Formula; Space group; Case; Method; Remark; Result; experiment
Ca₂LaNbO₆; R3; La-on-Ca antisite defect, 3a (0, 0, 0); r²SCAN with HSE06 band edges; further charges may be stable; "number of unpaired electrons in the +1 charge state 0.00; number of unpaired electrons in the 0 charge state 1"; -
KNa₂TlF₆; R3; -; hybrid DFT (HSE06); -; "calculated minimum direct band gap 5.50 eV; calculated Eg (with SOC) 5.44 eV; calculated direct band gap with SOC 5.48 eV"; -
ZnPt₁₂O₁₆; Fm-3; -; DFT (r2SCAN); -; average volume per atom 12.3 Å³/atom; -
m-HfO₂; -; defect pair of Al incorporated on the Hf sublattice and interstitial F; hybrid DFT (HSE06); "Al_Hf–F_i(0) can rearrange into a lower defect; Al_Hf–F_i can rearrange into a lower defect; the host may rearrange around Al_Hf(+1); F_i(+1) can rearrange into a lower defect; F_i can rearrange into a lower defect"; binding energy Eb (> 0 is attractive) for Fermi level at the host's own trapped hole's level 1.35 eV; -
BaB2Se6; Cmce; Cl on Se's site, site 16g at 0.21 0.19 0.59; r²SCAN with HSE06 band edges; -; "(0/+) level relative to the valence band maximum 0.91 eV; donor ionization energy (0/+) 1.81 eV; acceptor ionization energy (-/0) 1.04 eV; (-/0) level's depth below the conduction band minimum 1.67 eV"; -
YMn₆GaGe₅; P-6m2; -; DFT (r2SCAN); -; "nearest-neighbour Ge–Ge distance 2.51 Å; first-neighbor distance r(Mn–Ga) 2.56 Å; first-neighbor distance r(Mn–Ge) 2.56 Å; first-neighbor distance r(Y–Ge) 2.86 Å"; -
ilmenite-type ZnTiO₃; -; interstitial Al; the study of a defect (r²SCAN, against HSE06's band edges); -; "E_form (mid-gap Fermi level, growth conditions favoring the defect) -0.51 eV; energy to form the interstitial from its elemental reservoir at a mid-gap Fermi level -4.11 eV"; -
Hg3Zn4Se7; R3; -; r²SCAN+rVV10; -; ΔHf -0.56 eV/atom; -
RbPt₄Ga₄; I4/m; -; DFT (r2SCAN); -; "shear modulus 15 GPa; elastic modulus (E) 43 GPa"; -
MgAu₂F₈; P2₁/c; hole carriers; r²SCAN with spin–orbit coupling; The holes are so heavy that they may hop rather than move in bands, which the calculation assumes; "Seebeck coefficient S at room temperature and doping concentration 1e+18 cm⁻³ 811 uV/K; Seebeck coefficient S at room temperature and doping concentration 1e+19 cm⁻³ 612 uV/K; Seebeck coefficient S at room temperature and doping concentration 1e+20 cm⁻³ 414 uV/K; Seebeck coefficient S at room temperature and doping concentration 1e+21 cm⁻³ 216 uV/K"; -
Sr₃Al₂Ge₃; Cmcm; -; DFT (r2SCAN); -; "interband ε2 at 3 eV 20; interband ε2 at 5 eV 6.4"; -
α-La(IO₃)₃; -; -; DFT (r2SCAN); -; average volume per atom 15.6 Å³/atom; volume = 15.54 Å³/atom (diffraction)
CaBi₂O₄(110) surface; C2/c; -; DFT (r2SCAN); -; γ_surf 0.31 J m⁻²; -
Cu₆GaO₈Cl; Fm-3m; -; DFT (r2SCAN); -; "Vzz(Cu) -7.11 ×10²¹ V/m²; ηQ(Cu) 0.12; magnitude of CQ(Cu) 37.8 MHz; highest nuclear quadrupole resonance frequency of copper 19.0 MHz; Vzz(Ga) 3.57 ×10²¹ V/m²; ηQ(Ga) 0.77"; -
Ni₂Cu₃Au₄; I4/mmm; -; DFT (r2SCAN); the magnetic order is undecided; net magnetization 0.15 μ_B/atom; -
Cu₂CoSiTe₄; I-42m; -; DFT (r2SCAN); -; ΔHf -0.10 eV/atom; -
SrYCoO₄; C2; -; r²SCAN+U; -; "Vzz(Co) 1.03 ×10²¹ V/m²; ηQ(Co) 0.17; magnitude of CQ(Co) 10.4 MHz; highest nuclear quadrupole resonance frequency of cobalt 2.23 MHz"; -
amorphous Ge47Se30Te23; -; -; r²SCAN+rVV10; a learned potential made the glass; "average Ge Born effective charge Z* 2.16 e; average Se Born effective charge Z* -2.08 e; average Te Born effective charge Z* -1.72 e"; -
KCaHfSbO₆; F-43m; -; DFT (r2SCAN); -; "K 3p PDOS per atom integrated over occupied states 6.0; centre of gravity of the occupied K 3p states with respect to the top of the valence band -11.06 eV; Hf 5d PDOS per atom integrated over occupied states 1.8; centre of gravity of the occupied Hf 5d states with respect to the top of the valence band -3.26 eV; Sb 5s PDOS per atom integrated over occupied states 0.6; centre of gravity of the occupied Sb 5s states with respect to the top of the valence band -7.89 eV"; -
SrNi₂Si; Pmmn; -; DFT (r2SCAN); -; average volume per atom 18.3 Å³/atom; -
Y₂PdAg; P4/mmm; under biaxial strain of +1% in the (110) plane; optPBE-vdW; -; "density of states N(E) averaged over approximately EF ± 0.2 eV 0.802 states/eV per atom; total energy per atom referenced to zero strain 1.505 meV/atom; average in-plane stress (σxx + σyy)/2 (tensile > 0) 1.099 GPa"; -
fischesserite (Ag₃AuSe₂); -; -; DFT (r2SCAN); -; highest polar LO phonon frequency 214 cm⁻¹; -
Li3Ag(NO3)4; R32; -; DFT (r2SCAN); -; ΔHf -0.84 eV/atom; -
Hf4Os3Au; Im-3m; (321) surface; DFT (r2SCAN); -; γ_surf 2.28 J m⁻²; -